{"compound": "KYS2", "space_group": "R-3m", "method": "DFT (PBEsol)", "atomic volume [A^3/atom]": 25.0, "experimental value": "volume = 25.54 Å³/atom (293 K, diffraction)"}
{"compound": "MoSnPt₃Se₁₀", "space_group": "P3m1", "method": "r2SCAN+rVV10", "atomic volume [A^3/atom]": 22.3}
{"compound": "La₅Ge₃S", "space_group": "P6₃/mcm", "method": "r2SCAN meta-GGA", "atomic volume [A^3/atom]": 28.5}
{"compound": "MnCoRuGa", "space_group": "F-43m", "method": "r2SCAN meta-GGA", "atomic volume [A^3/atom]": 12.7}